orthorhombic Fe4Ge3Ni5 (Imm2)
functional: r2SCAN
magnetic moment: 1.1 μB/atom

rhombohedral Br3Rb (R-3m)
functional: r²SCAN with independent particles and HSE06's gap, at long wavelengths
Δn(ω→0) in the IPA: 0.999
static refractive index in the independent-particle approximation: 2.02

PtTe (P63/mmc)
functional: r2SCAN
cell volume per atom: 22 Å³/atom
experiment: volume = 19.93 Å³/atom (diffraction)

NiAs-type IrSn, biaxial ε∥ = +1.6%, (0001) plane
functional: PBEsol
density of electronic states g(E) within roughly 0.2 eV on either side of the Fermi level: 0.460 states/eV per atom
⟨vF⟩: 6.890 10⁵ m/s
unscreened plasma energy averaged over polarisation directions: 6.162 eV
in-plane Drude plasma frequency: 6.655 eV
bare c-axis plasma frequency ωp,c: 5.035 eV
ρ × λ (directional average): 10.89 10⁻¹⁶ Ω m²

monoclinic BCa2GdO5 (C2/m)
functional: r2SCAN
max. atomic moment: 6.80 μ_B
μ_0M_s: 0.00 T
FM stabilisation energy against the most favourable competing order: -3 meV per magnetic atom

Ca3(SO4)2(TeO3) (P1)
functional: r2SCAN
calculated minimum direct energy gap: 4.97 eV

hexagonal LiPt (P63/mmc)
functional: PBE
magnetic moment: 0.0 μB/atom

hexagonal ordered In0.5Ga0.5S (P63mc)
functional: r²SCAN+D3(BJ)
cell volume per atom: 24 Å³/atom

AlAs, uniaxial [111] strain of -0.5%
functional: GFN1-xTB (tight binding)
E_strained − E_unstrained: 0.157 meV/atom
stress along the uniaxial loading direction (positive for tension): -0.481 GPa

NiAs-type BaO
functional: HSE06
calculated Eg: 3.8 eV
experiment: BaO (Fm-3m): band gap = 4.2 eV (single crystal)

NaSnP (P63mc)
functional: HSEsol
heat of formation: -0.3 eV atom⁻¹

rhombohedral Ni9Sc2Ti (R-3m)
functional: PBE
mass density: 7.10 g/cm3
energy above the lowest-energy combination of other phases: 99 meV/atom
cohesive energy per atom: 5.05 eV atom⁻¹
electronic density of states at the Fermi level N(EF): 1.26 per eV per atom

ClNa, uniaxial [110] strain of +1.6%
functional: HSE06@PBE
calculated Eg: 6.4 eV
experiment: unstrained ClNa (Fm-3m): band gap = 9.1 eV

trigonal CaMg2N2 (P-3m1)
functional: r2SCAN
remark: without LO-TO splitting
ω_max(Γ): 522 cm-1

hexagonal CN4TaW4 (P-6m2)
functional: PET-OMAD-S (machine-learned potential)
lowest optical-branch frequency at the BZ center (negative for an imaginary mode): 59.19 cm-1

B4S6Cl4 (P1)
functional: r²SCAN+D4
cell volume per atom: 24 Å³/atom